MnAg2Sn [#225] was studied in DFT (PBEsol), where its formation energy per atom equals 0.18 eV per atom. β-CuI [#164] was studied in vdW-DF3-opt1, where its atomic volume equals 25.4 Å^3/atom. In experiments on CuI (F-43m), the volume is 27.74 Å³/atom (diffraction). Within DFT (r2SCAN), Ag2VO2(AsO4) [#2] is found to have an rms vibrational amplitude of silver along a single axis at T = 0 K of 0.057 Å, an rms vibrational amplitude of vanadium along a single axis at T = 0 K of 0.041 Å, an rms vibrational amplitude of arsenic along a single axis at T = 0 K of 0.036 Å and an rms vibrational amplitude of oxygen along a single axis at T = 0 K of 0.062 Å. hexagonal BN(0001)/rhombohedral CaPdF6(12-32) was studied in r2SCAN+rVV10, where its ideal work of separation (W_sep) equals 0.14 J/m2, its d_min (film–substrate) equals 2.53 Å and its dipole potential step across the interface equals -0.77 eV. Hf3ZrV2N6 [#187] was studied in rVV10, where its formation energy per atom equals -1.40 eV per atom. Within HSE06+SOC, holes in the valence band of ordered ZnTe0.5Se0.5 [#115] is found to have a (S²σ/τ)_max at T = 300 K subject to abs(S) ≥ 100 μV/K of 5.0 ×10¹⁰ W/(m K² s). EuMg2Sb2 [P-3m1] (on the r2SCAN+rVV10 structure) was studied in r2SCANh, where its theoretical smallest direct gap equals 1.23 eV. Within r2SCAN+U and HSE06, Co3Fe4(PO4)6 [#2] is found to have an optical dielectric constant of 3.48, an ε0 − ε∞ of 6.15, a real part of the refractive index of 1.87, a birefringence Δn of 0.060, a below-bandgap Fresnel reflectance of 0.091 and an electronic polarizability of 44.3 Å³ per formula unit. Ba5P2OSe [#36] was studied in r2SCAN+rVV10 shifted to the HSE06 gap, where its refractive index na at 589 nm equals 2.88, its refractive index n along [010] at λ = 589 nm equals 3.06 and its refractive index nc at 589 nm equals 2.95. Within DFT (r2SCAN), Ca2Cu3AuSn4 [#115] is found to have a volume-specific absorption cross-section σ_abs/V of a small sphere in H₂O (400–700 nm) of 21 μm²/μm³ and a volume-specific absorption cross-section σ_abs/V of a small sphere in H₂O (700–1350 nm) of 5.5 μm²/μm³. Within r2SCAN+rVV10, GeNb2O7 [#52] is found to have a magnetization M of 0.00 μB per atom. Within r2SCAN shifted to the HSE06 gap, LaThTaN4 [I4mm] is found to have a theoretical absorption edge offset above Eg of 0.18 eV, a lowest photon energy with direct absorption coefficient α_dir ≥ 10 μm⁻¹ of 2.65 eV, a direct absorption coefficient at 589 nm of 6.9 per μm and a limiting efficiency of a 0.5-micrometre-thick solar cell based on the direct absorption spectrum of 26.5 %. TiSbO3(CO2) [#8] was studied in r2SCAN+U+rVV10, where its atomic volume equals 16.1 Å^3/atom. Within DFT (r2SCAN), ZrPd6Cu5 [Cmmm] is found to have an unscreened Drude plasma frequency ħω_p of 4.52 eV, a lowest principal unscreened plasma frequency of 3.97 eV, a plasmonic quality factor −ε1/ε2 at 633 nm of 0.08, a solar absorptance of an opaque sample of 39 %, a luminous transmittance T_lum for a 10 nm thin film of 18 % and a bandwidth of hyperbolic dispersion of 0.00 eV. Within DFT (r2SCAN), IrF3 [R-3c] is found to have an energy above the convex hull of 0.0 meV per atom, an E_coh of 3.97 eV per atom, a ρ of 8.56 g/cm3 and a formation energy per atom including spin-orbit coupling of -1.560 eV per atom. Experiment gives it a formation enthalpy of -1013 kJ/mol for Ir2F6 (0 K). Within PET-OMat-S (machine-learned potential), CaCoFeGe2 [#119] is found to have an atomic volume of 16.6 Å^3/atom.